Simulation summary

Task: estimate the PBEsol+DMFT result for MgRuO4 [No. 30] (-0.8% biaxial strain in the (001) plane).
Answer: Sommerfeld coefficient 9.642 mJ/(mol K²)

Task: estimate the PBEsol+DMFT result for TiTa2Ru [No. 216] (at 9 GPa).
Answer: Sommerfeld coefficient 10.000 mJ/(mol K²)

Task: estimate the PBEsol+DMFT result for HfZr2Rh6Ga3 [No. 71].
Answer: Sommerfeld coefficient 8.12 mJ/(mol K²)

Q: What does PBEsol+DMFT give for ZrPdIn2 [Cmcm]?
A: The Sommerfeld coefficient is 6.388 mJ/(mol K²).

Task: estimate the PBEsol+DMFT result for ScIrFeB2 [I-4m2].
Answer: Sommerfeld coefficient 25.440 mJ/(mol K²)

Q: What does PBEsol+DMFT give for Fe2AlB2 [No. 65]?
A: The Sommerfeld coefficient is 26.605 mJ/(mol K²).

Task: estimate the PBEsol+DMFT result for CoSe [No. 166].
Answer: Sommerfeld coefficient 6.686 mJ/(mol K²)

Task: estimate the PBEsol+DMFT result for Pd5Ag2 [No. 15].
Answer: Sommerfeld coefficient 27.433 mJ/(mol K²)

Task: estimate the PBEsol+DMFT result for PdNi6Ge4 [No. 156].
Answer: Sommerfeld coefficient 23.05 mJ/(mol K²)

Task: estimate the PBEsol+DMFT result for NiSbO4 [No. 109].
Answer: Sommerfeld coefficient 25.884 mJ/(mol K²)

Task: estimate the PBEsol+DMFT result for CsCl-type TiRu.
Answer: Sommerfeld coefficient 1.318 mJ/(mol K²)

Q: What does PBEsol+DMFT give for CaRh2Ge2 [No. 139]?
A: The Sommerfeld coefficient is 3.780 mJ/(mol K²).

In the lab, SrRuO3 (Pnma) shows a Sommerfeld coefficient of 30 mJ/(mol K²) (from 1 to 7 K, by relaxation calorimetry, on a polycrystal).
Task: estimate the PBEsol+DMFT result for tetragonal perovskite SrRuO3 [No. 140] (-0.5% biaxial strain in the (110) plane).
Answer: Sommerfeld coefficient 37.440 mJ/(mol K²)

Task: estimate the PBEsol+DMFT result for a (100) slab of Ba2CuO3 [No. 71] (5.6 Å film).
Answer: Sommerfeld coefficient 2.490 mJ/(mol K²)

Task: estimate the PBEsol+DMFT result for Sc4RuCo [P4/mmm] (+0.5% biaxial strain in the (001) plane).
Answer: Sommerfeld coefficient 17.670 mJ/(mol K²)

Q: What does PBEsol+DMFT give for IrCo3Ni3 [R3m]?
A: The Sommerfeld coefficient is 89.74 mJ/(mol K²).

Q: What does PBEsol+DMFT give for a slab model of the (001) surface of CoNi2 (about 12 Å thick ({111} on the underlying cubic axes), with Pt for the outermost Ni)?
A: The Sommerfeld coefficient is 61.14 mJ/(mol K²).

Task: estimate the PBEsol+DMFT result for Sc5Co4Ni [No. 123] (+2.4% uniaxial strain along [100]).
Answer: Sommerfeld coefficient 25.89 mJ/(mol K²)

Task: estimate the PBEsol+DMFT result for TaCoSi [No. 131].
Answer: Sommerfeld coefficient 5.727 mJ/(mol K²)

Task: estimate the PBEsol+DMFT result for Ti3Au5 [No. 123].
Answer: Sommerfeld coefficient 26.192 mJ/(mol K²)

Task: estimate the PBEsol+DMFT result for MoWPt4 [No. 191].
Answer: Sommerfeld coefficient 10.812 mJ/(mol K²)

Q: What does PBEsol+DMFT give for BiNiO3 [R3c] (-1% uniaxial strain along [0001])?
A: The Sommerfeld coefficient is 12.700 mJ/(mol K²).

Q: What does PBEsol+DMFT give for YRu2Ga2B [No. 123]?
A: The Sommerfeld coefficient is 4.710 mJ/(mol K²).

Task: estimate the PBEsol+DMFT result for Ta2FeIr2NiZn2 [P-4m2].
Answer: Sommerfeld coefficient 10.856 mJ/(mol K²)

Q: What does PBEsol+DMFT give for MoCu3S4 [No. 215] (on the lattice of MoCu3Se4)?
A: The Sommerfeld coefficient is 42.928 mJ/(mol K²).

Q: What does PBEsol+DMFT give for Fe5BGe2 [No. 140] (+1% biaxial strain in the (100) plane)?
A: The Sommerfeld coefficient is 78.896 mJ/(mol K²).

Q: What does PBEsol+DMFT give for PdNi6In3Sn2 [No. 164]?
A: The Sommerfeld coefficient is 18.14 mJ/(mol K²).

Task: estimate the PBEsol+DMFT result for CoW [Pm-3m] (remark: not the ground state).
Answer: Sommerfeld coefficient 17.410 mJ/(mol K²)

Q: What does PBEsol+DMFT give for TaRuCoGa [F-43m] (-2% biaxial strain in the (111) plane)?
A: The Sommerfeld coefficient is 16.716 mJ/(mol K²).

Task: estimate the PBEsol+DMFT result for FeTi2Si2 [Immm].
Answer: Sommerfeld coefficient 10.650 mJ/(mol K²)

Q: What does PBEsol+DMFT give for Ca2NiPt3 [R-3m]?
A: The Sommerfeld coefficient is 15.636 mJ/(mol K²).

Q: What does PBEsol+DMFT give for Co2RuNiCu3 [No. 38]?
A: The Sommerfeld coefficient is 32.725 mJ/(mol K²).